Calculated properties

Within r2SCANh, SnCa7Si8Te8O48 (space group P312, No. 149) is found to have a ΔEf of -2.2 eV atom⁻¹.
Within r2SCAN meta-GGA, RuSeS (space group Fdd2, No. 43) is found to have an E_hull of 64 meV per atom, a crystal binding energy relative to isolated atoms of 4.48 eV atom⁻¹ and a volumetric mass density of 6.94 g/cm^3.
Sn3Pt4Ca2 (space group Cmce, No. 64) was studied in r2SCAN meta-GGA, where its number of electrons in occupied 5d states per Pt atom equals 9.2, its centroid of the occupied Pt 5d PDOS (EF = 0) equals -3.48 eV, its number of electrons in occupied 5s states per Sn atom equals 1.5, its centroid of the occupied Sn 5s PDOS (EF = 0) equals -8.08 eV, its number of electrons in occupied 5p states per Sn atom equals 2.9 and its centroid of the occupied Sn 5p PDOS (EF = 0) equals -3.76 eV.
A Cl substitutional on O (Cl_{O}) in C16H12N2O8 (space group P-1, No. 2) (2i site at (0.31, 0.17, 0.72)) was studied in r2SCAN+rVV10 with HSE06 band edges, where its ZPL position for electron capture by a center of charge +1 equals 2.22 eV, its reorganisation energy λ for electron capture by a centre of charge +1 equals 0.25 eV, its mean phonon energy Eph for capture of an electron by the +1 charge state equals 113 meV, its classical CC-diagram barrier to nonradiative electron trapping by a defect of charge +1 equals 3.81 eV, its peak emission energy Eem for electron capture at charge +1 (if radiative) equals 1.96 eV and its PL FWHM (300 K, electron capture, initial charge +1) equals 0.40 eV.
A vanadium substitutional on Sn in Sn2BeMgAs4 (space group I-4, No. 82) (Wyckoff position 2d (0, 0.5, 0.75), growth conditions most favorable for the defect) was studied in r2SCAN+rVV10 with HSE06 band edges, where its formation energy ΔEf with the Fermi level at the center of the bandgap equals 1.51 eV.
Within r2SCAN+rVV10, AlGaCu2Te4 (space group I-42m, No. 121) is found to have a theoretical min. direct gap (incl. SOC) of 0.46 eV. In the lab, AlGaCu2Te4 (alloy, I-42d) shows a band gap of 1.65 eV (film, optical absorption).
Within r2SCAN+rVV10+SOC, Ge4F4I3Br (space group Cm, No. 8) is found to have a theoretical Eg^dir of 2.714 eV.
Within r2SCAN + SOC, Pt5RhNi2 (space group Pbam, No. 55) is found to have a spin magnetization of 0.36 T.